Simulation summary

MoSi2 [Pnma]; MS0; formation energy -0.27 eV/atom [observed: MoSi2 (I4/mmm): formation enthalpy = -132 kJ/mol, or -0.455 eV/atom (298 K, Knudsen effusion)]
olivine-type Mg2GeSe4; r2SCAN-L; formation energy -0.93 eV/atom
tetragonal DySeF [P4/nmm, tetragonal]; HSE06+D3; formation energy -3.20 eV/atom
ScNb2B4 [Immm]; r2SCAN meta-GGA; formation energy -0.88 eV/atom
monoclinic nickel germanide Ni2Ge [P2_1/m, monoclinic]; r2SCAN meta-GGA; formation energy -0.24 eV/atom [observed: Ni2Ge (Pnma): formation enthalpy = -110.1 kJ/mol]
Na3Cr3NbS8 [R-3m]; r2SCAN meta-GGA; formation energy -1.22 eV/atom
cubic vanadium telluride V3Te [Pm-3m, cubic]; MACE-MPA-0 (machine-learned potential); formation energy 0.06 eV/atom
tetragonal Sr-Al compound SrAl4 [I4/mmm, tetragonal]; r2SCAN meta-GGA; formation energy -0.26 eV/atom
monoclinic ordered GdCBr0.5Cl0.5 [Cm, monoclinic]; r2SCAN+rVV10; formation energy -1.38 eV/atom
rhombohedral ordered Mg0.6Zn0.4Se [R-3m, rhombohedral]; HSE06 hybrid DFT; formation energy -1.05 eV/atom
CoSb2Te5 [P3]; r2SCAN+rVV10; formation energy -0.12 eV/atom
rhombohedral ordered Mg0.25Cd0.75S0.5Se0.5 [R3m, rhombohedral]; PBEsol+D3(BJ); formation energy -0.76 eV/atom
tetragonal Nb-Mo-Ru compound Nb3Mo2Ru [P4/mmm, tetragonal]; r2SCAN meta-GGA; formation energy -0.21 eV/atom
tetragonal Ca-Zn compound CaZn8 [I4/mmm, tetragonal]; r2SCAN meta-GGA; formation energy -0.03 eV/atom
tetragonal Ta-Ni-Al compound TaNi5Al4 [P4/mmm, tetragonal]; PET-OMat-S (machine-learned potential); formation energy -0.56 eV/atom
monoclinic lanthanum vanadium oxide La5V2O12 [C2, monoclinic]; r2SCAN+U; formation energy -3.42 eV/atom
monoclinic platinum tantalum sulfide PtTa2S6 [C2/m, monoclinic], 2D sheet, 1 layer thick; r2SCAN+D3(BJ); formation energy -0.98 eV/atom
CaAs2O6 [C2/c]; r2SCAN meta-GGA; formation energy -1.85 eV/atom
NbSi [P63/mmc]; DFT-LDA (remark: doubtful: it includes the strain energy of another functional's geometry); formation energy -0.39 eV/atom
tetragonal Hf-Ti-Pd-Al compound Hf2TiPd2Al5 [P4/mbm, tetragonal]; r2SCAN meta-GGA; formation energy -0.60 eV/atom
monoclinic In20As11N9 [P2_1, monoclinic], spin-paired calculation; r2SCAN+rVV10; formation energy -0.21 eV/atom
cubic thulium platinum antimonide TmPtSb [F-43m, cubic]; optB86b-vdW; formation energy -1.20 eV/atom
tetragonal cesium calcium chloride Cs2CaCl4 [I4/mmm, tetragonal]; DFT (PBEsol); formation energy -2.27 eV/atom
cubic copper titanium ruthenium oxide Cu3Ti2Ru2O12 [Pn-3, cubic]; r2SCAN+U; formation energy -1.73 eV/atom
monoclinic CsPaOSe2 [P2_1/m, monoclinic]; r2SCAN+rVV10; formation energy -2.21 eV/atom
rhombohedral copper manganese nitride Cu2MnN2 [R-3m, rhombohedral]; r2SCAN meta-GGA; formation energy 0.12 eV/atom
monoclinic hafnium chromium nitride Hf5CrN6 [C2/m, monoclinic]; HSE06 hybrid DFT (remark: not the ground state); formation energy -1.54 eV/atom
tetragonal Pd-Fe-Ag compound Pd3FeAg2 [P4/mmm, tetragonal]; r2SCAN meta-GGA; formation energy -0.11 eV/atom
tetragonal cobalt ruthenium silicide CoRu6Si [P4/mmm, tetragonal]; r2SCAN meta-GGA; formation energy 0.06 eV/atom
monoclinic yttrium beryllium iodide Y4BeI5 [C2/m, monoclinic]; r2SCAN meta-GGA; formation energy -1.15 eV/atom
cubic Sr-Sn compound SrSn2 [Fd-3m, cubic]; r2SCAN meta-GGA; formation energy -0.46 eV/atom
hexagonal cesium osmium phosphide Cs6OsP4 [P6_3mc, hexagonal]; r2SCAN+rVV10; formation energy -0.45 eV/atom